orthorhombic CoMnCrO$_{4}$ in Imma, no. 74; r²SCAN+U; average Co Bader charge: 1.51 e; average Mn Bader charge: 1.51 e; average Cr Bader charge: 1.85 e; average O Bader charge: -1.22 e
FrRb4Br5 in Immm; hybrid DFT (HSE06); calculated E$_{g}$ (direct): 5.29 eV; calculated band gap with SOC: 5.06 eV; calculated lowest direct energy gap with spin–orbit effects: 5.13 eV
monoclinic CuGaTeSe in Cc, no. 9; r²SCAN+rVV10; calculated E$_{g}$ (direct): 0.67 eV; calculated band gap with SOC: 0.59 eV; vs expt.: CuGaTeSe (I-42d): band gap = 1.5 eV (film, optical transmittance and reflectance)
tetragonal NdCoOsSi$_{2}$ in I$\bar{4}$m2, no. 119, neutral missing neodymium atom, Nd-rich regime; DFT (r2SCAN); formation energy: 4.8 eV
BaSrMn2O6 in P63/mmc, (10-11) surface, ending in O (out of BaO3) over Sr, from the bulk band edges; hybrid DFT (HSE06); surface electron affinity χ: 2.8 eV
monoclinic Y$_{4}$Pd$_{2}$InGe$_{4}$ in C2/m, no. 12; DFT (r2SCAN); elastic constant C$_{11}$: 187 GPa; elastic constant C$_{12}$: 62.5 GPa; elastic constant C$_{13}$: 39.2 GPa; elastic constant C$_{22}$: 154 GPa; elastic constant C$_{23}$: 73.7 GPa; elastic constant C$_{33}$: 166 GPa
AuAl$_{2}$/GaN(000$\bar{1}$) interface; DFT (r2SCAN); energy per unit interface area: 0.99 J m-2
β-TiCl$_{3}$; r²SCAN+U+rVV10; calculated E$_{g}$ (direct): 1.62 eV
rhombohedral Sn$_{4}$Bi$_{2}$P in R$\bar{3}$m, no. 166; MACE-MPA-0 (machine-learned potential); elastic stiffness coefficient c$_{44}$: 25.17 GPa; Poisson's ratio (Hill): 0.350; longitudinal acoustic velocity (polycrystalline average): 2.584 km s⁻¹; speed of sound (shear waves, polycrystal): 1.242 km s⁻¹; elastic Debye temperature θ$_{D}$: 134.8 K
monoclinic RbTlNbBr$_{6}$ in C2/c, no. 15; r²SCAN+rVV10 shifted to the HSE06 gap; n$_{∞}$: 2.05; high-frequency dielectric constant: 4.21; optical constant n at 589 nm: 1.96; optical birefringence (λ → ∞): 0.191; Δn(589 nm): 0.132; direct absorption edge (α = 1 μm⁻¹): 1.45 eV
hexagonal K$_{13}$Ag$_{2}$P$_{5}$ in P6$_{3}$/mmc, no. 194; r²SCAN+rVV10; formation energy from the elements: -0.4 eV per atom
P63/mmc Na3P(0001) on Cmc21 Zn2PN3(100); r²SCAN+rVV10 with HSE06 band edges; barrier height for holes going from the film to the substrate: 1.59 eV; barrier height for electrons going from the substrate to the film: -1.46 eV
tetragonal BeCdSn$_{2}$As$_{4}$ in I$\bar{4}$2m, no. 121, T/K = 600; r²SCAN+rVV10; lattice thermal conductivity: 6.1 W m-1 K-1; monoisotopic lattice thermal conductivity: 6.1 W m-1 K-1; κ$_{L}$ at 100 nm grain size: 3.1 W m-1 K-1; lattice thermal diffusivity (D$_{lat}$): 3.7 mm²/s; volumetric heat capacity at constant volume: 1.64 MJ/(m³ K); heat-capacity-weighted anharmonic linewidth-to-frequency ratio in percent: 1.6
monoclinic Na$_{3}$Y$_{2}$MoO$_{6}$ in C2/m, no. 12; r²SCAN+U; net magnetization: 0.0 μB/atom
cubic Rb$_{2}$AuCl in Fm$\bar{3}$m, no. 225; DFT-PBEsol; ε(0): 10
rhombohedral Zr$_{3}$O in R$\bar{3}$c, no. 167, selenium on the oxygen site, 1 out of 8; DFT (r2SCAN); density of states within about 0.4 eV of the Fermi energy: 0.586 states/eV per atom